Computed values

## Mg4HfPt15 (space group P4/mmm)
r2SCAN results
states at Fermi level with spin-orbit coupling: 0.86 per eV per atom
cohesive energy with spin-orbit coupling: 5.21 eV/atom

## Sc3SiC (space group Pm-3m)
MACE-MPA-0 (machine-learned potential) results
lowest optical phonon at the zone centre (negative if imaginary): 136.6 cm⁻¹

## gallium(III) arsenide, interstitial Mo (Mo_i) diffusion, +2 charge state, unpaired electrons: 2
HSE06 results
remark: If the spin changes on the way, to 4 unpaired electrons, the barrier in r2SCAN could be as low as 1.17 eV; If the spin changes on the way, to 4 unpaired electrons, the barrier in HSE06 could be as low as 1.20 eV
migration barrier (in all three dimensions): 1.53 eV

## CrP4O12 (space group P21)
r²SCAN+U results
other spins edge below the valence band top: 0.23 eV
other spins edge above the conduction band bottom: 2.22 eV

## RbCd4As3 (space group R-3m)
r²SCAN+rVV10 results
formation energy: -0.34 eV/atom

## Ca2Ni3CuSi2 (space group P3m1), (11-20) slab, thickness t = 9.9 Å
PBEsol results
surface energy: 1.56 J/m2

## NiMg3 (space group Pm-3m)
LDA results
density of states within about 0.2 eV of the Fermi level: 0.408 states/eV per atom
mean Fermi velocity: 7.653 10⁵ m/s
shear modulus (Hill average): 33.84 GPa
Young's modulus (Hill average): 86.85 GPa
elastic constant C11: 85.85 GPa
elastic constant C12: 57.30 GPa

## CaTi2Pt2 (space group I4/mmm)
r2SCAN results
nearest neighbours (Ti–Pt): 2.55 Å
nearest neighbours (Ca–Pt): 3.36 Å

## WAlO4 (space group C2/m), substitutional Zr impurity at the Al site (Zr_Al), 1 in every 6 substituted
r2SCAN results
lattice constant a: 9.182 Å
lattice constant c: 4.577 Å
mean distance from the doped site to its 6 nearest neighbours: 2.073 Å

## LuPd2Sn (space group Fm-3m), sheared by +1.5% between the [001] and [110] axes
r2SCAN results
resistivity at 300 K: 42.6 μΩ cm
lab value: unstrained LuPd2Sn (Fm-3m): resistivity = 64.4 μΩ cm (polycrystal, 300 K, ac van der Pauw four-probe)

## CuAsSe (space group Pbcn), interstitial As
the study of a defect in HSE06 (with r²SCAN's lattice and size correction) results
defect's acceptor level by HSE06, above the valence-band top: 0.39 eV
defect's deepest level by HSE06, from the nearer band edge: 0.25 eV

## LaAg2Pb2 (space group I4/mmm)
HSE06 results
density of states within about 0.2 eV of the Fermi level: 0.215 states/eV per atom

## Sc4Mg (space group I4/mmm)
r2SCAN results
wavelength (dip in reflectance): 400 nm
reflectance (dip in reflectance): 42 %

## RhSnAs (space group P2_1/c)
r2SCAN results
wavelength (dip in reflectance): 660 nm
reflectance (dip in reflectance): 44 %

## LiBiO2 (space group Ibam), mobile holes (h⁺)
HSE06+SOC results
Seebeck coefficient at 900 K (doping 1e+18 per cm³): 712 μV/K
Seebeck coefficient at 900 K (doping 1e+19 per cm³): 514 μV/K
Seebeck coefficient at 900 K (doping 1e+20 per cm³): 316 μV/K
Seebeck coefficient at 900 K (doping 1e+21 per cm³): 131 μV/K

## Y5Ga2Sn2 (space group Cmce)
r2SCAN results
field gradient Vzz (Ga): 4.57 ×10²¹ V/m²
field gradient's asymmetry (Ga): 0.27
quadrupole coupling size (Ga): 18.9 MHz
highest NQR line (Ga): 9.56 MHz
field gradient Vzz (Sn): 13.5 ×10²¹ V/m²
field gradient's asymmetry (Sn): 0.09

## BaPdNiGa (space group R3m)
HSE06 results
formation energy: -0.55 eV/atom

## Pa2Br5 (space group P2_1/m)
r²SCAN+rVV10 results
formation energy: -1.49 eV/atom

## Pmmn Cu3Sn(100) on P2/c Lu2WO6(101)
r²SCAN+rVV10 with HSE06 band edges results
remark: this method failed a lab check: a barrier's change between two metals on one substrate
electron barrier: 0.54 eV
hole barrier: 4.20 eV

## carbon ditelluride (space group Pbcn)
HSE06+D3 results
theoretical band gap: 1.58 eV

## Sr2NiBiN (space group P4/mmm)
r2SCAN results
width of hyperbolic range: 2.13 eV
mean interband ε2 from 800 to 2500 nm: 3.8

## C12H20Ge2O2 (space group P2_1/c)
r²SCAN+rVV10 results
electron effective mass: 15.00 m_e

## MgZnTeSe (space group R3m), self-trapped hole
r²SCAN+rVV10 results
remark: no self-trapped carrier was found
trapping energy: 0.00 eV

## glassy Al-La-O-N (cation ratio Al:La = 73:27, N/(N+O) = 0.47)
r²SCAN+rVV10 results
remark: a learned potential made the glass; this method failed its lab check; its conductivities tend to be low
Allen-Feldman thermal conductivity (100 K): 0.369 W/(m K)
Allen-Feldman thermal conductivity (150 K): 0.563 W/(m K)
Allen-Feldman thermal conductivity (200 K): 0.712 W/(m K)
Allen-Feldman thermal conductivity (250 K): 0.821 W/(m K)
Allen-Feldman thermal conductivity (400 K): 1.00 W/(m K)
Allen-Feldman thermal conductivity (500 K): 1.06 W/(m K)

## silicon oxide phosphate (space group R-3), mobile holes (h⁺)
HSE06+SOC results
remark: The holes are so heavy that they may hop rather than move in bands, which the calculation assumes
Seebeck coefficient at 300 K (doping 1e+18 per cm³): 738 μV/K
Seebeck coefficient at 300 K (doping 1e+19 per cm³): 539 μV/K
Seebeck coefficient at 300 K (doping 1e+20 per cm³): 342 μV/K
Seebeck coefficient at 300 K (doping 1e+21 per cm³): 146 μV/K

## Ca2CoWO6 (space group C2/m)
r²SCAN+U results
distance to the next valence band of its spin: 0.09 eV

## zirconium(IV) sulfide (space group P6_3mc), mobile holes (h⁺)
HSE06+SOC results
Seebeck coefficient at 300 K (doping 1e+18 per cm³): 588 μV/K
Seebeck coefficient at 300 K (doping 1e+19 per cm³): 389 μV/K
Seebeck coefficient at 300 K (doping 1e+20 per cm³): 190 μV/K

## LiRhS2 (space group P-3m1)
r²SCAN+D3(BJ) results
lowest optical phonon at the zone centre (negative if imaginary): 197.0 cm⁻¹
mean electronic relative permittivity: 12.02
long-wavelength refractive index (mean over directions): 3.466

## YMgNi2 (space group Amm2)
r2SCAN results
interband ε2 (0.5 eV): 53
interband ε2 (0.75 eV): 56
interband ε2 (1 eV): 48
interband ε2 (1.25 eV): 28
interband ε2 (1.5 eV): 23
interband ε2 (2 eV): 18

## elpasolite K2NaScF6 (space group Fm-3m), holes
r²SCAN+SOC results
remark: The holes are so heavy that they may hop rather than move in bands, which the calculation assumes
Seebeck coefficient at 300 K (doping 1e+18 per cm³): 827 μV/K
Seebeck coefficient at 300 K (doping 1e+19 per cm³): 629 μV/K
Seebeck coefficient at 300 K (doping 1e+20 per cm³): 431 μV/K
Seebeck coefficient at 300 K (doping 1e+21 per cm³): 233 μV/K

## Eu3O(OH)4 (space group P-3m1)
r²SCAN+rVV10 results
absorption of a small sphere in water (400 to 700 nm): 13 μm²/μm³
absorption of a small sphere in water (700 to 1350 nm): 10 μm²/μm³

## Tm2Ru3Ge5 (space group Ibam)
r2SCAN results
unscreened plasma energy of free electrons: 1.60 eV
least unscreened plasma energy over polarisations: 0.83 eV
lowest plasmon: 18.70 eV
sunlight absorbed by an opaque piece: 53 %
daylight through a 10 nm film: 26 %
width of hyperbolic range: 0.00 eV